crystal  space group  measured  theory  result
IrMnAs  P2$_1$/m  -  r2SCAN meta-GGA  density 11.21 g/cm³; energy above competing phases 208 meV/atom; cohesive energy 4.69 eV/atom; states at Fermi level 0.41 per eV per atom
PdCl$_2$ (palladium(II) chloride)  Cccm  PdCl2 (Pnnm): volume 23.33 Å³/atom (diffraction)  r²SCAN+rVV10  volume 22 Å³ per atom